According to HSE06+D3, defect chalcopyrite Al2HgS4 has a calculated band gap of 3.38 eV.
At the r²SCAN+U level, Li4MnOF4 (P4/nmm) shows an average volume per atom of 8.9 Å³/atom.
According to GGA-PBE, tetragonal ordered PbZr0.5Ti0.5O3 (P4mm, no. 99) has a lowest ω_opt(Γ) (< 0 if imaginary) of 46.02 cm^-1, a mean electronic dielectric constant ε_∞ of 6.168, a directionally averaged long-wavelength refractive index of 2.483 and a birefringence Δn (n_e − n_o) of -0.084. As measured, PbZr0.5Ti0.5O3 (alloy, P4mm) has a refractive index of 2.54 (film, ellipsometry at 633 nm). As measured, PbZr0.5Ti0.5O3 (perovskite, P4mm) has an electronic permittivity of 5.64 (film, spectroscopic ellipsometry).
At the r²SCAN+rVV10 level, rhombohedral ordered Rb0.5Na0.5NbO3 (R3, no. 146) (remark: without LO-TO splitting) shows a highest phonon wavenumber at q = 0 (without LO–TO splitting) of 916 cm^-1.
According to r²SCANh, trigonal Hf2AsON (P3m1, no. 156) has a net magnetic moment μ of 0.00 Bohr magnetons per atom.
According to LDA, β-tin (I41/amd, no. 141) has a N(E) within ~0.2 eV of E_F of 0.462 states/eV per atom, a mean carrier speed at the Fermi energy of 13.06 10⁵ m/s, a direction-averaged ω_p of 9.242 eV, a Drude plasma frequency for light polarized in the basal plane of 9.543 eV, an unscreened plasma frequency along c of 8.607 eV and a ⟨ρλ⟩ (orientational average) of 8.213 10⁻¹⁶ Ω m².
According to GGA-PBEsol, rhombohedral YKS2 (R-3m, no. 166) (pressurized to 6 GPa) has a B_0 of 73 GPa.
At the r²SCAN level, Tm3Cu4Ga4 (Immm) shows an enthalpy of formation of -0.50 eV per atom.
According to GGA-PBEsol, tetragonal Be3Ni4Ge (P4/mmm, no. 123) has a net magnetic moment μ of 0.00 Bohr magnetons per atom.
According to r²SCAN, monoclinic Y5Se7 (C2/m, no. 12) has a mass density of 5.30 g/cm3, a ΔE vs. competing phases of 17 meV atom⁻¹, a cohesion energy of 5.36 eV per atom and a D(E_F) of 0.13 per eV per atom.
At the r²SCAN+U+rVV10 level, tetragonal MnLaSrO4 (I4mm, no. 107) shows a mass density of 6.13 g/cm3, a ΔE vs. competing phases of -7 meV atom⁻¹ and a D(E_F) of 0.15 per eV per atom.
According to GGA-PBE, trigonal Mn2KCl6 (P-31m, no. 162) has a net magnetic moment μ of 1.00 Bohr magnetons per atom.
At the GGA-PBE level, cubic LuNaTe2 (Fd-3m, no. 227) shows an enthalpy of formation of -1.25 eV per atom.
According to GGA-PBE, tetragonal CrLaAs2 (P4/nmm, no. 129) has a mass density of 6.56 g/cm3, a ΔE vs. competing phases of 86 meV atom⁻¹, a cohesion energy of 4.37 eV per atom and a D(E_F) of 0.47 per eV per atom.
According to TASK, rhombohedral lithium hexafluoroniobate (LiNbF6) (R-3, no. 148) has a calculated energy difference ΔE_g between the smallest direct and fundamental band gaps in TASK of 0.03 eV.
At the HSE level, orthorhombic AlMg2LiO4 (Cmmm, no. 65) shows a calculated band gap of 7.32 eV.
According to spin-polarised G0W0@r²SCAN (with PBEsol+U's spin-orbit coupling added), manganese metagermanate ilmenite has a splitting between majority- and minority-spin CBMs in r²SCAN-based G0W0 with spin-orbit interaction of 0.00 eV, a fundamental gap from one-shot GW on top of r2SCAN with SOC included of 3.72 eV and a r2SCAN+G0W0+SOC separation between the conduction band edge and the lowest unoccupied d state of 2.32 eV.
At the r²SCAN+rVV10 level, Tl2ZnBr4 (Ibam) shows a calculated minimum direct energy gap of 3.47 eV.
At the GGA-PBEsol level, otavite (CdCO3) (R-3c) (+0.75% uniaxial strain along [0001]) shows a ΔE vs. the undeformed cell of 0.088 meV atom⁻¹ and a stress along the uniaxial loading direction (positive for tension) of 0.395 GPa.
At the MACE-MPA-0 (machine-learned potential) level, sphalerite (zinc sulfide) shows an average volume per atom of 20.2 Å³/atom. Experiment gives it a volume of 19.84 Å³/atom (diffraction).
At the r²SCAN+rVV10 level, monoclinic Tl5RbS3 (Cm, no. 8) shows an enthalpy of formation of -0.56 eV per atom.
According to r²SCAN, tetragonal VSrN2 (P4/nmm, no. 129) has an average volume per atom of 13.9 Å³/atom.
At the PET-OMAD-S (machine-learned potential) level, cubic ordered Zn0.25Cd0.75S (P-43m, no. 215) shows a B_0 of 64 GPa.
According to LDA, cubic BiSr (Pm-3m, no. 221) has a calculated band gap of 0.00 eV.